Simulation summary

[r²SCAN] tetragonal WPt8 (I4/mmm, tetragonal): electronic density of states N(EF) with SO coupling = 0.84 per eV per atom, cohesive energy with SOC = 5.61 eV per atom
[r²SCAN] Sr4LaIr (I4/m): hyperbolic bandwidth = 0.00 eV, CIELAB chroma = 8, lightness in CIE L*a*b* colour space = 78, a* = 2, colour coordinate b* = 8, minimum ħω_p over polarizations = 2.26 eV
[r²SCAN+rVV10] MgCoS2 (Cm): calculated density = 3.49 g/cm^3, signed distance to the hull of all other phases (positive above) = 23 meV/atom, cohesive energy = 4.31 eV per atom, total density of states (TDOS) at EF = 0.07 per eV per atom
[r²SCAN] orthorhombic ordered Mg2.5Zn0.5N2 (Pmmn, orthorhombic): phonon free energy Fph(50 K) = 68 meV/atom, phonon free energy Fph(100 K) = 68 meV/atom, phonon free energy Fph(200 K) = 61 meV/atom, phonon free energy Fph(298 K) = 47 meV/atom, phonon free energy Fph(600 K) = -32 meV/atom, phonon free energy Fph(1000 K) = -191 meV/atom
[r²SCAN+rVV10 with HSE06 band edges] zirconium silicate (100) covered by Ti2AlN(10-10) (remark: this method failed a lab check: a barrier's change between two metals on one substrate): n-type Schottky barrier height = 0.83 eV, p-type Schottky barrier height = 5.66 eV
[r²SCAN] hexagonal Hf5AgSn3 (P6_3/mcm, hexagonal): electronic density of states N(EF) with SO coupling = 0.63 per eV per atom
[r²SCAN+D4] hcp Co (P6_3/mmc, hexagonal): Co spin moment = 1.88 μB [experiment: ordered moment = 1.71 μB (powder, for Co)]
[r²SCAN+rVV10] In2AlSb3 (I-4m2), at 600 K: median mean free path Λ of thermal energy carriers = 100 nm, median heat-carrier speed = 1.9 km s⁻¹, median lifetime of heat-carrying phonons = 47 ps
[r²SCAN+D3(BJ)] monoclinic Sb2AsS2 (C2/m, monoclinic), sheet, 3 layers: calculated lowest direct bandgap = 0.951 eV
[r²SCAN] Ni80Al20 metallic glass (at.%) (remark: a learned potential made the glass): mass density (ρ) = 7.768 g/cm^3, average number of nearest neighbors per atom = 12.265, mean bond length = 2.501 Å, formation energy per atom = -0.169 eV per atom
[GGA-PBEsol] cubic Nb3Ru (Fm-3m, cubic), at 10 GPa: lowest ω_opt(Γ) (< 0 if imaginary) = 213.1 1/cm
[r²SCAN] trigonal ordered Ge0.5Si0.5O2 (P3_121, trigonal), (01-11) surface plane, terminated by a half layer of GeO2 over GeO2 and Si: occupied surface-state energy relative to the VBM = 0.67 eV, depth of empty surface states below the conduction band minimum = 0.24 eV, mean of the two principal surface stresses (tension positive) = 0.8 N/m
[PBEsol+SOC] tetragonal UPS (P4/nmm, tetragonal) (remark: doubtful): net magnetization = 0.43 μB per atom [experiment: saturation moment per atom = 0.3433 μB (single crystal, 20 K, vibrating-sample magnetometry)]
[GGA-PBEsol] trigonal PdAuCuSn2 (P3m1, trigonal), (11-20) surface plane, 4.4 Å film (remark: doubtful): density of electronic states g(E) within roughly 0.2 eV on either side of the Fermi level = 0.466 states/eV per atom
[r²SCAN+rVV10] monoclinic Bi3PS3 (P2_1/m, monoclinic): P-site Vzz = -1.75 ×10²¹ V/m², EFG asymmetry parameter η at the P site = 0.47
[HSE] tetragonal MgSnSb2 (I-42d, tetragonal): calculated smallest direct band-gap energy Eg,dir = 1.03 eV, calculated band gap with SOC = 0.81 eV